vacancy-ordered double perovskite Rb₂SnCl₆ / G0W0 with the Bethe-Salpeter equation (from r2SCAN) / calculated optical gap by G0W0 and the Bethe-Salpeter equation: 4.31 eV / energy of the lowest direct exciton by G0W0 and the Bethe-Salpeter equation: 4.31 eV / calculated binding energy of the exciton that the optical gap counts: 1.21 eV [expt.: optical gap 4.42 eV (powder, diffuse reflectance)]
beta-SrCN2 in R-3m / G0W0 with the Bethe-Salpeter equation (from r2SCAN) (remark: estimated for the indirect exciton, with the direct one at 5.10 eV) / calculated optical gap by G0W0 and the Bethe-Salpeter equation: 4.13 eV